Calculated properties

Compound, Symmetry, experiment, Functional, Result
CsV3O19P5, "Cm, no. 8", -, r²SCAN+U shifted to the HSE06 gap, long-wavelength refractive index 1.83; optical permittivity ε_opt 3.33; n at 589 nm 1.93; long-wavelength refractive-index anisotropy 0.069; refractive-index anisotropy at 589 nm 0.077; energy at which direct absorption first reaches 1 per micrometre 2.59 eV
NpLaRb2Te4, "P2/m, no. 10", -, r²SCAN+rVV10 shifted to the HSE06 gap, long-wavelength refractive index 2.43; optical permittivity ε_opt 5.91; n at 589 nm 2.82; long-wavelength refractive-index anisotropy 0.219; refractive-index anisotropy at 589 nm 0.582; energy at which direct absorption first reaches 1 per micrometre 2.17 eV
Na2CsPSe4, "I-42m, no. 121", -, r²SCAN+rVV10 shifted to the HSE06 gap, long-wavelength refractive index 2.06; optical permittivity ε_opt 4.24; n at 589 nm 2.15; long-wavelength refractive-index anisotropy 0.027; refractive-index anisotropy at 589 nm 0.028; energy at which direct absorption first reaches 1 per micrometre 3.40 eV
Tl2CO3, C2/m, -, r²SCAN+rVV10 shifted to the HSE06 gap, long-wavelength refractive index 2.14; optical permittivity ε_opt 4.57; n at 589 nm 2.23; long-wavelength refractive-index anisotropy 0.200; refractive-index anisotropy at 589 nm 0.236; constringence 16
Mn2Rb3GeCl9, "P-3m1, no. 164", -, r²SCAN+U+rVV10 shifted to the HSE06 gap, long-wavelength refractive index 1.86; optical permittivity ε_opt 3.46; n at 589 nm 1.91; long-wavelength refractive-index anisotropy 0.001; refractive-index anisotropy at 589 nm 0.004; constringence 21
K2NiN4O12, "Cc, no. 9", -, r²SCAN+U shifted to the HSE06 gap, long-wavelength refractive index 1.59; optical permittivity ε_opt 2.54; n at 589 nm 1.61; long-wavelength refractive-index anisotropy 0.049; refractive-index anisotropy at 589 nm 0.051; constringence 38
YCrP2O8, "P-3m1, no. 164", -, r²SCAN+U shifted to the HSE06 gap, long-wavelength refractive index 1.76; optical permittivity ε_opt 3.11; n at 589 nm 1.79; long-wavelength refractive-index anisotropy 0.041; refractive-index anisotropy at 589 nm 0.042; constringence 47
C17H15BrO2, P21, -, r²SCAN+rVV10 shifted to the HSE06 gap, long-wavelength refractive index 1.94; optical permittivity ε_opt 3.75; n at 589 nm 2.12; long-wavelength refractive-index anisotropy 0.634; refractive-index anisotropy at 589 nm 0.989; energy at which direct absorption first reaches 1 per micrometre 2.75 eV
Mo3Lu2Ba6O18, "R-3m, no. 166", -, r²SCAN shifted to the HSE06 gap, long-wavelength refractive index 2.19; optical permittivity ε_opt 4.78; n at 589 nm 2.27; long-wavelength refractive-index anisotropy 0.054; refractive-index anisotropy at 589 nm 0.058; constringence 18
CrMn4O8, "C2/m, no. 12", -, r²SCAN+U shifted to the HSE06 gap, long-wavelength refractive index 2.37; optical permittivity ε_opt 5.62; n at 589 nm 2.67; long-wavelength refractive-index anisotropy 0.422; refractive-index anisotropy at 589 nm 0.713; energy at which direct absorption first reaches 1 per micrometre 2.46 eV
Bi3Ba6As, "P21/c, no. 14", -, r²SCAN shifted to the HSE06 gap+SOC, long-wavelength refractive index 3.07; optical permittivity ε_opt 9.44; n at 589 nm 3.27; long-wavelength refractive-index anisotropy 0.104; refractive-index anisotropy at 589 nm 0.197; energy at which direct absorption first reaches 1 per micrometre 0.95 eV
CuLuB5O10, "Ibam, no. 72", -, r²SCAN shifted to the HSE06 gap, long-wavelength refractive index 1.68; optical permittivity ε_opt 2.81; n at 589 nm 1.69; long-wavelength refractive-index anisotropy 0.107; refractive-index anisotropy at 589 nm 0.115; constringence 71
KRbSiSe3, "C2/m, no. 12", -, r²SCAN+rVV10 shifted to the HSE06 gap, long-wavelength refractive index 2.03; optical permittivity ε_opt 4.12; n at 589 nm 2.11; long-wavelength refractive-index anisotropy 0.110; refractive-index anisotropy at 589 nm 0.132; constringence 17
IrAgCs2F6, "Fm-3m, no. 225", -, r²SCAN shifted to the HSE06 gap+SOC, long-wavelength refractive index 1.68; optical permittivity ε_opt 2.81; n at 589 nm 1.70; constringence 44; energy at which direct absorption first reaches 1 per micrometre 4.37 eV; calculated absorption onset relative to the band gap 1.12 eV
K2Er2HfSe6, C2/m, -, r²SCAN+rVV10 shifted to the HSE06 gap, long-wavelength refractive index 2.37; optical permittivity ε_opt 5.63; n at 589 nm 2.57; long-wavelength refractive-index anisotropy 0.210; refractive-index anisotropy at 589 nm 0.316; energy at which direct absorption first reaches 1 per micrometre 3.16 eV
PtFr4S, "P4/mmm, no. 123", -, r²SCAN shifted to the HSE06 gap+SOC, long-wavelength refractive index 2.20; optical permittivity ε_opt 4.84; n at 589 nm 2.45; long-wavelength refractive-index anisotropy 0.019; refractive-index anisotropy at 589 nm 0.024; energy at which direct absorption first reaches 1 per micrometre 1.67 eV
C36H38N4O2, "C2, no. 5", -, r²SCAN+rVV10 shifted to the HSE06 gap, long-wavelength refractive index 1.80; optical permittivity ε_opt 3.24; n at 589 nm 1.87; long-wavelength refractive-index anisotropy 0.314; refractive-index anisotropy at 589 nm 0.383; constringence 13
KYTe2, R-3m, -, r²SCAN shifted to the HSE06 gap+SOC, long-wavelength refractive index 2.45; optical permittivity ε_opt 6.01; n at 589 nm 2.73; long-wavelength refractive-index anisotropy 0.159; refractive-index anisotropy at 589 nm 0.283; energy at which direct absorption first reaches 1 per micrometre 2.73 eV
NaIn2TiBr6, P-1, -, r²SCAN+U+rVV10 shifted to the HSE06 gap, long-wavelength refractive index 2.10; optical permittivity ε_opt 4.39; n at 589 nm 2.22; long-wavelength refractive-index anisotropy 0.057; refractive-index anisotropy at 589 nm 0.097; energy at which direct absorption first reaches 1 per micrometre 2.42 eV
IrKCs2O6, "Fm-3m, no. 225", -, r²SCAN shifted to the HSE06 gap, long-wavelength refractive index 2.47; optical permittivity ε_opt 6.10; n at 589 nm 3.29; energy at which direct absorption first reaches 1 per micrometre 1.80 eV; calculated absorption onset relative to the band gap 0.26 eV; energy at which direct absorption first reaches 10 per micrometre 2.09 eV
C4H6AgN3O5, "Pnma, no. 62", -, r²SCAN+rVV10 shifted to the HSE06 gap, long-wavelength refractive index 1.69; optical permittivity ε_opt 2.85; n at 589 nm 1.71; long-wavelength refractive-index anisotropy 0.158; refractive-index anisotropy at 589 nm 0.171; constringence 42
WURbO6, "Imma, no. 74", -, r²SCAN+U shifted to the HSE06 gap, long-wavelength refractive index 2.04; optical permittivity ε_opt 4.15; n at 589 nm 2.11; long-wavelength refractive-index anisotropy 0.032; refractive-index anisotropy at 589 nm 0.031; energy at which direct absorption first reaches 1 per micrometre 4.05 eV
La4MgMo2O12, P-1, -, r²SCAN+U shifted to the HSE06 gap, long-wavelength refractive index 2.21; optical permittivity ε_opt 4.87; n at 589 nm 2.31; long-wavelength refractive-index anisotropy 0.081; refractive-index anisotropy at 589 nm 0.096; energy at which direct absorption first reaches 1 per micrometre 2.20 eV
Ca6Br5Cl7, "Amm2, no. 38", -, r²SCAN+rVV10 shifted to the HSE06 gap, long-wavelength refractive index 1.70; optical permittivity ε_opt 2.88; n at 589 nm 1.72; long-wavelength refractive-index anisotropy 0.040; refractive-index anisotropy at 589 nm 0.043; constringence 41
Mg3Te2Se, Cc, -, r²SCAN+rVV10 shifted to the HSE06 gap, long-wavelength refractive index 2.23; optical permittivity ε_opt 4.97; n at 589 nm 2.35; long-wavelength refractive-index anisotropy 0.002; refractive-index anisotropy at 589 nm 0.001; constringence 14
AgBS2, P21, -, r²SCAN shifted to the HSE06 gap, long-wavelength refractive index 2.43; optical permittivity ε_opt 5.89; n at 589 nm 2.61; long-wavelength refractive-index anisotropy 0.287; refractive-index anisotropy at 589 nm 0.369; energy at which direct absorption first reaches 1 per micrometre 2.70 eV
KTiBr3, P1, -, r²SCAN+U+rVV10 shifted to the HSE06 gap, long-wavelength refractive index 1.83; optical permittivity ε_opt 3.34; n at 589 nm 1.87; long-wavelength refractive-index anisotropy 0.065; refractive-index anisotropy at 589 nm 0.081; energy at which direct absorption first reaches 1 per micrometre 3.67 eV
Y3LiSiS7, "P63, no. 173", -, r²SCAN shifted to the HSE06 gap, long-wavelength refractive index 2.50; optical permittivity ε_opt 6.23; n at 589 nm 2.63; long-wavelength refractive-index anisotropy 0.008; refractive-index anisotropy at 589 nm 0.008; constringence 15
Na4Er3InO8, R-3m, -, r²SCAN shifted to the HSE06 gap, long-wavelength refractive index 1.82; optical permittivity ε_opt 3.30; n at 589 nm 1.85; long-wavelength refractive-index anisotropy 0.085; refractive-index anisotropy at 589 nm 0.092; constringence 38
CdAs2, Pna21, "CdAs2 (I4122): electronic permittivity 10 (high-frequency reflectivity), size of the birefringence 0.36 (at 1300 nm, optically positive, infrared dispersion of the refractive indices)", r²SCAN+rVV10 shifted to the HSE06 gap, long-wavelength refractive index 3.18; optical permittivity ε_opt 10.1; n at 589 nm 4.09; long-wavelength refractive-index anisotropy 0.092; refractive-index anisotropy at 589 nm 0.274; energy at which direct absorption first reaches 1 per micrometre 1.74 eV
CdNaCsCl4, "P21/m, no. 11", -, r²SCAN+rVV10 shifted to the HSE06 gap, long-wavelength refractive index 1.65; optical permittivity ε_opt 2.72; n at 589 nm 1.67; long-wavelength refractive-index anisotropy 0.037; refractive-index anisotropy at 589 nm 0.039; constringence 41
DySrF5, "C2/c, no. 15", -, r²SCAN shifted to the HSE06 gap, long-wavelength refractive index 1.52; optical permittivity ε_opt 2.32; n at 589 nm 1.53; long-wavelength refractive-index anisotropy 0.020; refractive-index anisotropy at 589 nm 0.021; constringence 110